Task: estimate the r2SCAN+rVV10 result for a film of hexagonal Ni₃N(0001) on D03 LaMg₃(111).
Answer: work per unit area to separate the interface into two free surfaces 3.58 J/m2, shortest film–substrate distance 2.05 Å and Φ(film) − Φ(substrate) 2.47 eV

Task: estimate the PBEsol result for Mn₂B₅ [No. 12].
Answer: formation energy from the elements -0.36 eV atom⁻¹

Task: estimate the r2SCAN result for AgCuO₃ [No. 3] (m/n superlattice, m = 2, n = 2).
Answer: average distance between Ag and its 4 nearest neighbours 2.020 Å and average distance between Cu and its 4 nearest neighbours 1.852 Å

Task: estimate the r2SCAN with spin–orbit coupling result for Ga₂CuPt₄Cr [No. 123].
Answer: orbital moment μL of Pt for spins parallel to the c axis -0.009 μB and orbital moment of Pt for a-axis magnetisation -0.004 μB

Task: estimate the r2SCAN+rVV10 result for the (110) Al₄InSb₅ surface [No. 44] (half a layer of In termination above Sb).
Answer: energy separation of unfilled surface states below the conduction-band bottom 0.75 eV and tensile surface stress τ averaged over in-plane directions 1.4 N/m

Q: What does r2SCAN give for Np₂AsH₂Se [No. 164]?
A: The mean atomic volume is 17.4 A^3/atom.

Q: What does r2SCAN+rVV10 give for BiZnMgSbN₄ [No. 7] (+1% isotropic strain within the (001) plane)?
A: The calculated bandgap energy is 1.23 eV.

Task: estimate the r2SCAN result for In₃Te [No. 166].
Answer: bulk resistivity at room temperature 24.6 micro-ohm cm

Q: What does PBEsol give for GaHf₂P [No. 63]?
A: The mean density of states in a window of roughly ±0.2 eV centred on EF is 0.383 states/eV per atom, the GH is 61.96 GPa, the Hill Young's modulus EH is 162.1 GPa, the isotropic Poisson ratio (VRH) is 0.308, the polycrystalline longitudinal sound velocity is 4.579 km s⁻¹ and the vt (polycrystal) is 2.410 km s⁻¹.

Q: What does r2SCAN and r2SCAN+rVV10 give for MgCdSe2 [Cm] (remark: signs depend on the cell's orientation)?
A: The r11^ion is 0.51 pm/V, the r42^ion is -0.46 pm/V, the r23^ion is -0.40 pm/V, the r31^ion is -0.16 pm/V, the r53^ion is -0.10 pm/V and the r62^ion is -0.16 pm/V.

Q: What does r2SCAN with spin–orbit coupling give for electrons in YIrSi3 [I4mm] (remark: The undoped crystal's own electrons and holes change the coefficient by 10 μV/K or more up to 10²¹ per cm³ at 300 K, up to 10²¹ at 600 K and up to 10²¹ at 900 K, and the second set's often at heavier doping and lower temperature too. Those values, of which some even have their sign reversed, hang on the overlap, and on giving electrons and holes the same relaxation time. HSE06 gives these bands no gap)?
A: The Seebeck coefficient α for a doping density of 1e+18/cm³ at 600 K is 3 μV K⁻¹, the Seebeck coefficient α for a doping density of 1e+19/cm³ at 600 K is 3 μV K⁻¹, the Seebeck coefficient α for a doping density of 1e+20/cm³ at 600 K is 3 μV K⁻¹ and the Seebeck coefficient α for a doping density of 1e+21/cm³ at 600 K is 2 μV K⁻¹.

Task: estimate the HSE06 result for Li₂MnSiTe₄ [No. 121] (remark: doubtful: it includes the strain energy of another functional's geometry).
Answer: formation energy from the elements -0.65 eV atom⁻¹

Task: estimate the r2SCAN result for La₂SiO₄CN₂ [No. 14].
Answer: specific isochoric heat capacity cv at T = 298 K 0.425 kJ/(kg K)

Task: estimate the r2SCAN result for La6Ti2O5S8 [P21/m].
Answer: mh at 19° to the (001) plane normal 0.72 m₀, effective mass of holes in the b direction 2.1 m₀ and hole effective mass at 19° from the a axis 3.4 m₀

Q: What does r2SCAN give for CaLaIn4 [F-43m]?
A: The ⟨q_Bader⟩(Ca) is 1.30 e, the ⟨q_Bader⟩(La) is 1.22 e and the ⟨q_Bader⟩(In) is -0.63 e.

Task: estimate the r2SCAN shifted to the HSE06 gap result for CrMgYS₄ [No. 74].
Answer: calculated absorption threshold measured from the band-gap energy 0.24 eV, lowest photon energy with direct absorption coefficient α_dir ≥ 10 μm⁻¹ 2.96 eV, direct absorption coefficient at 589 nm 0.00 per μm and theoretical maximum power conversion efficiency of a 0.5 μm thick solar cell from direct absorption 9.4 %

Task: estimate the r2SCAN+rVV10 result for AgGaSnS4 [I-4].
Answer: elastic stiffness C16 -0.2 GPa

Task: estimate the r2SCAN result for AgPd₂La₂ [No. 127].
Answer: ρ (I ∥ a) at 300 K 62 micro-ohm cm and resistivity ρc at T = 300 K 46 micro-ohm cm

Task: estimate the r2SCAN result for Al₉Mg₄CuSi₉O₃₆ [No. 3].
Answer: mean Bader atomic volume of copper 19.5 Å³, mean Bader atomic volume of magnesium 4.8 Å³, mean Bader atomic volume of aluminum 3.6 Å³, mean Bader atomic volume of silicon 2.7 Å³ and mean Bader atomic volume of oxygen 17.4 Å³

Q: What does r2SCAN give for AlSc₂La [No. 123]?
A: The interband imaginary permittivity ε″ at 0.5 eV is 57, the interband imaginary permittivity ε″ at 0.75 eV is 58, the interband imaginary permittivity ε″ at 1 eV is 47, the interband imaginary permittivity ε″ at 1.25 eV is 37, the interband imaginary permittivity ε″ at 1.5 eV is 29 and the interband imaginary permittivity ε″ at 2 eV is 22.

Task: estimate the r2SCAN+rVV10 result for AmGa₂Se₄ [No. 66] (remark: One compound that might be among its lowest competing phases, Ga5Am9Se21 (structure by analogy, space group R3, with 70 atoms in its primitive cell), went uncalculated, so the energy above the hull may be too low).
Answer: E_above_hull 17 meV per atom

Q: What does r2SCAN with HSE06 band edges give for the Cr_Hf defect in TiHfO₄ [No. 13] (remark: further charges may be stable)?
A: The number of unpaired electrons in the +2 charge state is 0.00, the number of unpaired electrons in the +1 charge state is 1, the number of unpaired electrons in the 0 charge state is 2, the number of unpaired electrons in the -1 charge state is 3 and the number of unpaired electrons in the -2 charge state is 4.

Q: What does r2SCAN+rVV10 give for Ir₂CoS₅ [No. 11]?
A: The maximum local magnetic moment is 1.69 μB, the spontaneous magnetization is 0.00 T, the absolute spin polarisation at the Fermi level is 0.00 % and the energy gain of the FM state over the most stable alternative spin configuration is -150 meV per magnetic atom.

Task: estimate the r2SCAN result for CuMg2O3 [C2/m].
Answer: electron mass parallel to the b-axis 1.0 m₀, electron effective mass me* at 24° from a 2.3 m₀ and electron effective mass along a direction 24° from the reciprocal axis c* 35 m₀

Task: estimate the HSE06 result for TlAgFeBr4 [I-4].
Answer: calculated bandgap energy 3.43 eV

Task: estimate the r2SCAN result for a neutral N vacancy in ThHf2N3 [P-3m1].
Answer: net moment change per monovacancy (ΔM_vac) 0.00 μB

Task: estimate the r2SCAN result for Sn₄Co₄YGe₂ [No. 121].
Answer: d ln M/d ln V 3.24 and B 120 GPa

Task: estimate the r2SCAN result for GdMnSi [P4/nmm].
Answer: absorptive part ε2 of the interband dielectric function averaged from 800 to 2500 nm 23

Task: estimate the r2SCAN result for hexagonal diamond Si.
Answer: root-mean-square displacement of Si along one axis at 298 K 0.077 Å

In experiments on unstrained NiGe (Pnma), the volume is 13.40 Å³/atom (diffraction).
Task: estimate the r2SCAN result for orthorhombic NiGe [No. 62] (ε_[010] = +1.5%, uniaxial).
Answer: mean atomic volume 13.3 A^3/atom

Task: estimate the vdW-DF-C09 result for Zr3NiAgCuAl3 [P-6].
Answer: mean atomic volume 16.8 A^3/atom

Q: What does r2SCAN give for SnZnMgO₄ [No. 74] (T/K = 300)?
A: The lattice thermal conductivity along the a axis is 19 W m⁻¹ K⁻¹, the lattice thermal conductivity κl in the b direction is 24 W m⁻¹ K⁻¹ and the κL along c is 17 W m⁻¹ K⁻¹.